First-principles data

[LAK] half-Heusler PtYSb: computed band gap = 0.30 eV [measured: band gap 0.16 eV (high-temperature resistivity)]
[HSE06 hybrid DFT] Al4Tb3PrCa4Te16 (P1) (remark: 4f levels left out): computed band gap = 1.90 eV